Simulation summary

orthorhombic F1 H2 K3 [Immm] (external pressure of 4.5 GPa) was studied in DFT-PBEsol, where its volume equals 17.5 Å^3/atom.
NaFeGe2O6 [C2/c] was studied in r2SCAN+U, where its volume equals 11.8 Å^3/atom.
Within r2SCAN+U+rVV10, triclinic Cs1 Hg2 I8 Ti1 [P-1] is found to have a volume of 42.5 Å^3/atom.
Ag2CdSiO4 [I-4] was studied in DFT-r2SCAN, where its volume equals 13.3 Å^3/atom.
triclinic C16H16FN3O4 [P-1] was studied in r2SCAN+rVV10, where its volume equals 8.9 Å^3/atom.
Within DFT-HSE06, tetragonal Pb1 Te2 Zn1 [P-4m2] is found to have a volume of 37.4 Å^3/atom.
cubic Mg1 Rh1 Ti1 Tl1 [F-43m] was studied in DFT-PBEsol, where its volume equals 16.7 Å^3/atom.
tetragonal Fe3 Si5 [I4/mcm] was studied in DFT-r2SCAN, where its volume equals 11.7 Å^3/atom.
monoclinic O8 Pb2 Ti3 [C2/m] was studied in HSE06+D3, where its volume equals 13.4 Å^3/atom.
hexagonal La1 Pd1 Sb1 [P6_3/mmc] was studied in DFT-PBEsol, where its volume equals 24.6 Å^3/atom.
Within DFT-r2SCAN, monoclinic O9 P3 Sc1 [Cc] is found to have a volume of 13.3 Å^3/atom. As measured, O9 P3 Sc1 (I-43d) has a volume of 14.33 Å³/atom (diffraction).
Within DFT-HSE06, Ba3GaN3 [P63/m] is found to have a volume of 22.9 Å^3/atom.
Within DFT (LDA), SiSn [P63/mmc] is found to have a volume of 21.6 Å^3/atom.
orthorhombic Al4 Ge1 O10 Ti1 [Amm2] was studied in MACE-MPA-0 (machine-learned potential), where its volume equals 10.3 Å^3/atom.
trigonal Hf1 S4 Sn1 [P-3m1] (superlattice with 2/2 periodicity) was studied in r2SCAN+D3(BJ), where its volume equals 22.7 Å^3/atom.
Within r2SCAN+rVV10, NiAuSn2Bi4 [Pmn21] is found to have a volume of 26.2 Å^3/atom.
Within PET-OMat-S (machine-learned potential), chalcopyrite MgSiAs2 [I-42d] is found to have a volume of 24.1 Å^3/atom.
Within DFT-r2SCAN, rhombohedral O12 Ra3 Sr1 W2 Zn2 [R3m] is found to have a volume of 13.7 Å^3/atom.
Within DFT-r2SCAN, tetragonal Hf4 Nb1 Sn3 [I4/mcm] is found to have a volume of 21.2 Å^3/atom.
Within r2SCAN+rVV10, TlPdAuCl6 [Cm] is found to have a volume of 28.2 Å^3/atom.
SrZrO2Se [P4mm] was studied in DFT-r2SCAN, where its volume equals 19.6 Å^3/atom.
PbGe4C [P3m1] was studied in GAM, where its volume equals 22.9 Å^3/atom.
Within DFT-r2SCAN, SrSn(PO4)2 [P-3] is found to have a volume of 12.8 Å^3/atom. Measurements on SrSn(PO4)2 (C2/c) find a volume of 13.23 Å³/atom (293 K, diffraction).
Within DFT-r2SCAN, La2CuZn5 [Cmcm] is found to have a volume of 20.2 Å^3/atom.
orthorhombic Cr1 Rh2 Si1 [Cmcm] was studied in DFT-r2SCAN, where its volume equals 13.4 Å^3/atom.
beta-As2Te3 [R-3m] (+1.6% biaxial strain in the (0001) plane) was studied in BEEF-vdW, where its volume equals 30.2 Å^3/atom. In the lab, unstrained As2Te3 (C2/m) shows a volume of 28.35 Å³/atom (300 K, diffraction).
Within DFT-r2SCAN, orthorhombic Bi1 In14 Sb1 [Amm2] is found to have a volume of 27.6 Å^3/atom.
Al2TaNbO8 [Immm] was studied in DFT-r2SCAN, where its volume equals 10.3 Å^3/atom.
SrBiCuOSe2 [P21/m] was studied in DFT-r2SCAN, where its volume equals 21.9 Å^3/atom.
Within r2SCAN+U, cubic Ba1 La2 Mn1 O6 [F-43m] is found to have a volume of 14.6 Å^3/atom.
Within SCAN, tetragonal Mg5 N2 Sb2 Sr1 [I4/mmm] is found to have a volume of 18.2 Å^3/atom.
Within SevenNet-0 (machine-learned potential), tetragonal Cu4 Sc3 [I4/mmm] (biaxial ε∥ = +1.6%, (001) plane) is found to have a volume of 16.7 Å^3/atom.